First-principles data

Ba3SbCl3 (#221); r2SCAN+rVV10; volume: 41.2 Å³ per atom
NaGe3 (#221); PBE+D3(BJ); lowest optical phonon at the zone centre (negative if imaginary): -59.88 cm⁻¹
1T-hafnium diselenide (#164), sheet, 1L; PET-OMAD-S+D3(BJ) (machine-learned potential); cleavage energy: 0.71 J/m²
Cd2CaP2 (#164); r2SCAN+rVV10; formation energy: -0.72 eV per atom
OsPa (#221); DFT-r2SCAN; volume: 20.2 Å³ per atom
Rh3Sn/Rh(111) at −1% strain, 180 °C, 100 Pa; RPBE; lowest exchange energy with the second layer: 1.22 eV; barrier of O + H: 1.17 eV
titanium(IV) sulfide (#141); MACE-MPA-0 (machine-learned potential); volume: 20.0 Å³ per atom [experiment: TiS2 (C2/m): volume = 39.12 Å³/atom (diffraction)]
wurtzite ZnS (P63mc), -3% biaxial strain in the (0001) plane; DFT-r2SCAN; mean electron effective mass: 0.20 electron masses [experiment: unstrained ZnS (P63mc): electron mass = 0.28 m_e (experimental value quoted from Madelung's 1992 compilation)]
Ba2NCl (R-3m); DFT-PBE; calculated least direct gap: 1.10 eV
mercury(II) fluoride (#225), at a pressure of 1.5 GPa; DFT-r2SCAN; mean electron effective mass: 0.31 electron masses
norsethite-type barium manganese carbonate (#166); DFT-r2SCAN; largest atomic moment: 4.21 μB; magnetisation: 0.00 T; lead of parallel spins over the best other order: -17 meV per magnetic atom
Pd4PtGaAs (P4/mmm); a learned potential, harmonic, on a structure that the potential relaxed and DFT didn't; lowest optical phonon at Γ (negative if imaginary) by a learned potential: 92 cm⁻¹; highest phonon at Γ without the LO shift by a learned potential: 257 cm⁻¹; lowest phonon among the waves that double the cell (negative if imaginary) by a learned potential: -19 cm⁻¹; most imaginary phonon (negative, or 0 if there is none) by a learned potential: -19 cm⁻¹; top of the phonon spectrum by a learned potential: 291 cm⁻¹
ZnAg2Ge (#216); DFT-PBEsol; lowest optical phonon at the zone centre (negative if imaginary): 75.43 cm⁻¹
RhLuNaH6 (#216); isotropic Eliashberg theory in r2SCAN; superconducting temperature by isotropic Eliashberg theory: 0.6 K
YNi4In (F-43m); r2SCAN+rVV10; density: 8.63 g/cm³; energy above competing phases: -33 meV/atom; cohesive energy: 4.81 eV/atom; states at Fermi level: 0.68 per eV per atom
MnWB (#62), double counting: fixed, kelvin: 600; PBEsol+DMFT at 600 K with a fixed double counting, paramagnetic; paramagnet's gap by DMFT: 0.0 eV; mass enhancement by DMFT: 2.5; electronic heat capacity coefficient γ by DMFT, per formula unit: 22.5 mJ/(mol K²); paramagnet's largest lasting local moment along one axis by DMFT: 1.1 μB; largest instantaneous local moment along one axis by DMFT: 2.18 μB
RbLaS2 (R-3m); DFT-r2SCAN; density: 3.88 g/cm³; energy above competing phases: -156 meV/atom; cohesive energy: 4.82 eV/atom
GaTlLi2O4 (#121); DFT-r2SCAN; volume: 11.9 Å³ per atom
Ta3Mn3Sn2 (P-6m2); DFT-PBEsol; net magnetic moment: 0.66 μB per atom
RhCo2TcP2 (#31); r2SCAN+rVV10; volume: 11.6 Å³ per atom
MnLiRbO2 (#119), element: Mn; PBEsol+U+V (U and V by linear response); largest moment of an atom by PBEsol+U+V: 3.90 μB
aluminum, (110)-plane biaxial strain: +1%; DFT-PBE; density of states within about 0.2 eV of the Fermi level: 0.405 states/eV per atom; mean Fermi velocity: 14.43 10⁵ m/s; Drude plasma energy (mean over directions): 12.40 eV; resistivity times mean free path, ρλ (mean over directions): 5.075 10⁻¹⁶ Ω m² [experiment: unstrained Al (Fm-3m): plasma energy = 12.5 eV (Drude fit to optical data), product of resistivity and mean free path = 7.6 10⁻¹⁶ Ω m² (single crystal, by Fuchs' model, residual resistivity against thickness)]
Sc2CI (#194); DFT-r2SCAN; energy above competing phases: 23 meV/atom
cadmium telluride, uniaxially strained by -1.5% along [001]; PBE0@PBE; calculated band gap: 2.12 eV [experiment: unstrained CdTe (cubic, F-43m): band gap = 1.44 eV (direct)]